Calculated properties

Formula & Space group & System & experimental value & Method & Remark & Highest zone-center phonon frequency [cm-1] \\
\hline
spinel CdCr$_{2}$Se$_{4}$ & - & - & highest zone-centre phonon = 288 cm⁻¹ (infrared spectroscopy) & r²SCAN & without LO-TO splitting & 289 \\
ordered Cd$_{0.6}$Zn$_{0.4}$Se$_{0.4}$Te$_{0.6}$ & R3m & - & - & r²SCAN & without LO-TO splitting & 217 \\
CoO$_{3}$Tb & Pnma & - & - & r2SCAN+U & without LO-TO splitting & 686 \\
B$_{2}$O$_{6}$S & Ibam & - & - & r²SCAN & without LO-TO splitting & 1331 \\
WP2O7 & Pa-3 & - & - & r2SCAN+U & has imaginary modes; without LO-TO splitting & 1307 \\
rock-salt OSr & Fm-3m & under uniaxial strain of -2.4% in the [111] direction, other dimensions fixed & unstrained OSr (Fm-3m): highest zone-centre phonon = 227 cm⁻¹ (infrared dielectric response) & r²SCAN & without LO-TO splitting & 229 \\
BaPd$_{2}$ & P6/mmm & - & - & GGA-PBEsol & without LO-TO splitting & 217 \\
Co4NiAu & P4/mmm & - & - & r²SCAN & without LO-TO splitting & 262 \\